{"compound": "ordered Cr5Sn0.5Ge0.5", "space_group": "Cmmm", "system": "1 + 1 superlattice", "method": "r²SCAN", "volume [Å³ per atom]": 12}
{"compound": "As1 Mg3 P1", "space_group": "P3m1", "method": "r²SCAN", "volume [Å³ per atom]": 20}
{"compound": "bcc Ti", "method": "r²SCAN", "volume [Å³ per atom]": 17, "measured": "volume 17.68 Å³/atom (298 K, diffraction)"}
{"compound": "TbAlB4", "space_group": "P6/mmm", "method": "r²SCAN", "volume [Å³ per atom]": 10}